1. Ga3Al2PAs4 in P1: DFT-LDA calculated width of the largest electronic gap close to E_F 1.024 eV, calculated electronic gap between occupied and empty levels 1.024 eV
2. orthorhombic Hf2ZrN in Cmmm, orthorhombic: r2SCAN meta-GGA median phonon energy weighted by contribution to the resistivity at 77 K 16 meV
3. normal spinel magnesium aluminate, vacancy on the O sublattice: r2SCAN with HSE06 band edges (remark: further charges may be stable) no-phonon line energy for electron trapping by the defect in charge state +2 3.76 eV, mean energy of the phonons coupled to electron capture by a center of charge +2 64 meV
4. orthorhombic Rb2Au3Tl in Pmma, orthorhombic: r2SCAN meta-GGA n(Tl 6p) per atom summed over filled states 2.2, Tl 6p-band center vs. E_F (occupied states) -2.13 eV
5. tetragonal Ac2MnScO6 in P4/mmm, tetragonal: r2SCAN+U average QTAIM charge of Mn 1.79 e, average QTAIM charge of Sc 2.05 e, average QTAIM charge of Ac 2.28 e, average QTAIM charge of O -1.40 e
6. cubic Fr2LiMoBr6 in Fm-3m, cubic: r2SCAN+U+rVV10 shifted to the HSE06 gap n_∞ 1.96, high-frequency relative permittivity 3.85, real part of the complex refractive index at 589 nm 2.03, Abbe number 19, direct absorption onset at α = 1 μm⁻¹ 3.53 eV, calculated blueshift of the absorption onset from the bandgap 0.55 eV
7. cubic GaAl3As4 in P-43m, cubic, vacancy on the Ga sublattice: r2SCAN with HSE06 band edges unpaired-electron count n_unp at a net charge of +3 0.00, unpaired-electron count n_unp at a net charge of +1 0.00, unpaired-electron count n_unp at a net charge of 0 3, unpaired-electron count n_unp at a net charge of -1 2, unpaired-electron count n_unp at a net charge of -2 1, unpaired-electron count n_unp at a net charge of -3 0.00
8. tetragonal Sr5Sn3 in I4/mcm, tetragonal: r2SCAN meta-GGA shortest Sn–Sn bond length 2.92 Å, d_NN(Sr–Sn) 3.37 Å
9. tetragonal FeSnSbO6 in P4_2nm, tetragonal: r2SCAN+U mean Fe spin moment together with the spin it induces in its surroundings 5 Bohr magnetons
10. Mg5Pd2AuIn2 in P4/mbm: r2SCAN meta-GGA n(In 5p) per atom summed over filled states 2.7, In 5p-band center vs. E_F (occupied states) -2.83 eV
11. tetragonal K4NiO4 in P4_2/nmc, tetragonal: r2SCAN+U net magnetization 0.00 μB/atom
12. tetragonal CsCuCl2F in I4/mmm, tetragonal: r2SCAN+U+rVV10 energy above the convex hull 66 meV atom⁻¹, ρ 4.09 g/cm^3
13. L12 ZrPt3: r2SCAN with spin–orbit coupling (remark: The undoped crystal's own electrons and holes change the coefficient by 10 μV/K or more up to 10²⁰ per cm³ at 300 K, up to 10²⁰ at 600 K and up to 10²⁰ at 900 K, and the second set's often at heavier doping and lower temperature too. Those values, of which some even have their sign reversed, hang on the overlap, and on giving electrons and holes the same relaxation time. HSE06 gives these bands no gap) undoped Seebeck coefficient at room temperature -12 μV K⁻¹, undoped Seebeck coefficient at 600 K -20 μV K⁻¹, undoped Seebeck coefficient at 900 K -24 μV K⁻¹
14. trigonal K2PtC2 in P-3m1, trigonal: G0W0 from r2SCAN (with r2SCAN's spin-orbit coupling added) calculated lowest direct energy gap at the G0W0 level including spin–orbit interaction 1.74 eV, calculated offset of the smallest direct gap above the band gap in G0W0 with SOC 0.04 eV
15. HgB2GeO6 in R-3, -1.5% biaxial strain in the (11-20) plane: GGA-PBEsol average electron effective mass 0.47 mₑ
16. InBi in P4/nmm, +1.5% biaxial strain in the (100) plane: GGA-PBEsol mean atomic volume 29.7 A^3/atom; vs experiment: unstrained InBi (P4/nmm): volume 29.88 Å³/atom (diffraction)